Computed values

* orthorhombic LaYPd2 in Amm2: DFT (LDA) theoretical electronic band gap 0.0 eV
* tetragonal ZrPtGe2 in P4/nmm: hybrid DFT (HSE06) theoretical electronic band gap 0.0 eV
* monoclinic YbMnF5 in C2/c: hybrid DFT (HSE06) theoretical electronic band gap 2.3 eV
* Mg2CdO3 in P-3m1: r²SCAN0 theoretical electronic band gap 5.0 eV
* stishovite (SiO2): DFT-PBEsol theoretical electronic band gap 5.2 eV [expt.: optical gap = 8.75 eV (single crystal, 290 K, optical absorption threshold)]
* graphite (C) in P63/mmc, +2% uniaxial strain along [1-100]: hybrid DFT (HSE06) theoretical electronic band gap 0.0 eV [expt.: unstrained C (graphite, P63/mmc): band gap = 0.0 eV (0 K)]
* rhombohedral Ag3PdCl8 in R-3m: hybrid DFT (HSE06) theoretical electronic band gap 0.0 eV
* rhombohedral Li2SrVCl6 in R3: r²SCAN+U theoretical electronic band gap 3.4 eV
* rhombohedral Ho2SiI2 in R-3m: hybrid DFT (HSE06) (remark: 4f levels left out) theoretical electronic band gap 0.4 eV
* triclinic BaCaHgP2 in P1, P1 site ordering, fraction of unlike pairs = 64%: LC-ωPBE theoretical electronic band gap 5.3 eV
* tetragonal Rb2CaCl2I2 in I4/mmm: mTASK theoretical electronic band gap 6.8 eV
* orthorhombic ZnBe2Te3 in Imm2: hybrid DFT (HSE06) theoretical electronic band gap 2.6 eV
* orthorhombic GdScS2I2 in Pmm2: hybrid DFT (HSE06) theoretical electronic band gap 2.9 eV
* monoclinic CaGa4O7 in C2/c: DFT-PBEsol theoretical electronic band gap 2.7 eV
* orthorhombic Cu2SiO3 in Cmc21: DFT (r2SCAN) theoretical electronic band gap 1.6 eV
* cubic La3LuAl4O12 in Im-3m: hybrid DFT (HSE06) theoretical electronic band gap 4.8 eV